First-principles data

At the r2SCAN meta-GGA level, Zr2GeTe (P63/mmc) shows a compression modulus of 103 GPa.

According to r2SCAN meta-GGA, LaScPt2Ge2 (P-3m1) has a compression modulus of 122 GPa.

At the r2SCAN meta-GGA level, Sr5Mg2In (Pbam) shows a compression modulus of 18 GPa.

According to r2SCAN meta-GGA, SmPt2B2C (I4/mmm) has a compression modulus of 214 GPa.

At the r2SCAN meta-GGA level, TbIr2Si2 (P4/nmm) shows a compression modulus of 195 GPa.

According to r2SCAN meta-GGA, Ni3Si4 (C2/m) has a compression modulus of 173 GPa.

At the r2SCAN meta-GGA level, Hf6AgAu (P4/mmm) shows a compression modulus of 120 GPa.

At the r2SCAN meta-GGA level, NiCu3Zn4 (P4/mmm) shows a compression modulus of 141 GPa.

At the PET-MAD-S 1.6 (machine-learned potential) level, BaCaF2Br2 (P4mm) shows a compression modulus of 38 GPa.

At the r2SCAN meta-GGA level, Mg2FeIr5B2 (P4/mbm) shows a compression modulus of 239 GPa.

According to HSE06 hybrid DFT, YZrZnCd (I4/mmm) has a compression modulus of 79 GPa.

According to DFT (PBEsol), Ti2WPd3Ge3 (Amm2) has a compression modulus of 187 GPa.

According to r²SCAN+rVV10, BaLaTe4 (C2/m) has a compression modulus of 37 GPa.

According to r2SCAN meta-GGA, A15 Nb3Pt (Pm-3n) has a compression modulus of 217 GPa.

According to r2SCAN meta-GGA, Sc2AgC (R-3m) has a compression modulus of 88 GPa.

At the r2SCAN meta-GGA level, ScMgRh4Al2 (P4/mmm) shows a compression modulus of 176 GPa.

At the r²SCAN+rVV10 level, Ba4P (Fdd2) shows a compression modulus of 13 GPa.

According to PBEsol, Reuss's bound at 300 K, on the crystal relaxed again in that, hcp Y (P63/mmc) has a compression modulus of 42 GPa. As measured, it has a bulk modulus of 40 GPa (hcp, equation of state fit).

According to DFT (PBEsol), HgMoIr2 (P4/mmm) has a compression modulus of 242 GPa.

At the r2SCAN meta-GGA level, Zr2NiAs (P21/m) shows a compression modulus of 151 GPa.

At the r2SCAN meta-GGA level, GaNbF6 (P312) shows a compression modulus of 11 GPa.

At the r2SCAN meta-GGA level, ZrCrGe (Pnma) shows a compression modulus of 122 GPa.

At the r2SCAN meta-GGA level, Sc4GeTe3 (Cmmm) shows a compression modulus of 69 GPa.

At the r²SCAN+U, Reuss's bound, as under hydrostatic pressure level, spherocobaltite (cobalt carbonate) shows a compression modulus of 128 GPa. In experiments on it, the bulk modulus is 125 GPa (calcite structure, powder, 300 K, high-pressure energy-dispersive XRD).

According to PET-OMat-S (machine-learned potential), Pt2ZnPb2 (P-3m1) (in the Pt2ZnGa2 lattice) has a compression modulus of 288 GPa.

According to r2SCAN meta-GGA, Ca2Pt4InSi3 (P-4m2) has a compression modulus of 128 GPa.

At the r2SCAN meta-GGA level, Ag6SiO4(SeO4) (I41/amd) shows a compression modulus of 83 GPa.

According to r2SCAN meta-GGA, Hf3Al4C6 (R-3m) has a compression modulus of 205 GPa.

According to r2SCAN meta-GGA, V3Zn2C (P4132) has a compression modulus of 198 GPa.

At the r²SCAN+rVV10 level, CaBi2O4 (I4/mmm) shows a compression modulus of 53 GPa.

At the PET-OMat-S (machine-learned potential) level, BaMoF6 (R-3) (remark: doubtful) shows a compression modulus of 41 GPa.

According to r2SCAN meta-GGA, MgCo2P2 (I4/mmm) has a compression modulus of 155 GPa.